DFT results

## cubic yttrium hydride oxide (F-43m)
an estimate of Ce³⁺'s light (PBEsol ΔSCF and a learned potential's force constants, scaled to measurement) results
estimated Ce³⁺ 5d→4f emission energy: 2.25 eV